DFT results

1. OsCs3O4 (I4/mmm, tetragonal): r2SCAN calculated direct band gap 0.39 eV, calculated fundamental gap including spin–orbit effects 0.41 eV
2. YPSe2S2 (P-1, triclinic): r²SCAN+rVV10 stiffness coefficient c24 2.1 GPa, stiffness coefficient c25 0.3 GPa, stiffness coefficient c26 3.1 GPa, stiffness coefficient c34 -3.1 GPa, stiffness coefficient c35 1.4 GPa, stiffness coefficient c36 -1.6 GPa
3. monoclinic LaBO3, Ge replacing B: HSE06 (1-/1+) level relative to the valence band maximum 2.87 eV, (1-/1+) level's depth below the conduction band minimum 3.38 eV
4. TiN(100) on Zn2V2O7(110), coincidence cell 2: r²SCAN+rVV10 (remark: this method failed a lab check: work of separation) work of separation 1.68 J m⁻²
5. Ru5VZr4 (P4/mmm, tetragonal): r2SCAN shear modulus G 86.1 GPa, Young's modulus 226 GPa, Poisson's ratio 0.31, D_calc 9.24 g/cc, bulk modulus 199 GPa, universal elastic anisotropy index 0.34
6. YZrP2 (R-3m): r2SCAN average Bader volume of Y 14.6 Å³, average Bader volume of Zr 13.9 Å³, average Bader volume of P 26.6 Å³
7. SiPtO4 (Cmmm, orthorhombic): MACE-MPA-0 (machine-learned potential) (remark: doubtful: the cell is unstable against strain in DFT) Hill-averaged shear modulus G_H 89.36 GPa, Hill Young's modulus E_H 239.4 GPa, Poisson's ratio ν_H in the Hill approximation 0.340, polycrystalline longitudinal sound velocity 6.705 km/s, aggregate shear-wave velocity V_S 3.304 km/s, Debye temperature from elastic wave velocities 517.7 K
8. PuSc2K3S6 (C2/m, monoclinic): r2SCAN effective mass m_n* for electrons 2° away from the a axis 25 m0
9. Co2SrSi (P6_3/mmc, hexagonal): r2SCAN D(E_F) 0.23 per eV per atom
10. Au5AgPd6 (Cmmm, orthorhombic): r2SCAN Fermi-level DOS projected onto Pd 4d orbitals (per eV per Pd atom) 0.71, Fermi-level DOS projected onto Ag 4d orbitals (per eV per Ag atom) 0.12, Fermi-level DOS projected onto Au 5d orbitals (per eV per Au atom) 0.34
11. ZnBaSi (P6_3/mmc, hexagonal): r2SCAN V/N 27 A^3/atom [expt.: volume = 26.90 Å³/atom (diffraction)]
12. Sn2Te5 (R3m, rhombohedral): rev-vdW-DF2 magnetic moment per atom 0.0 μ_B/atom
13. Nb4GaTe8 (R3m, rhombohedral): r²SCAN+rVV10 shifted to the HSE06 gap zero-frequency electronic refractive index 4.12, high-frequency dielectric constant 16.9, refractive index n (λ = 589 nm) 3.36, birefringence in the long-wavelength limit 0.100, refractive-index anisotropy at 589 nm 0.110, direct-transition absorption onset at α = 1 × 10⁴ cm⁻¹ 0.90 eV
14. Y4Te3Se3S (C2, monoclinic): TM (remark: doubtful) harmonic mean of the directional hole effective masses 0.653 m0
15. Sb0.75Bi0.25Te (P-3m1, trigonal), substitutionally disordered alloy: r²SCAN+rVV10 V/N 33 A^3/atom
16. AuAsS (Pca2_1, orthorhombic), Cl replacing S: r²SCAN+rVV10 with HSE06 band edges E_ZPL (hole capture, initial charge 0) 0.52 eV, reorganisation energy λ for hole capture by a centre of charge 0 0.40 eV, average phonon energy for hole capture in charge state 0 11 meV, lower limit of the Huang-Rhys parameter for hole capture at q = 0 35.0, classical energy barrier for hole capture by multiphonon emission at charge 0 0.01 eV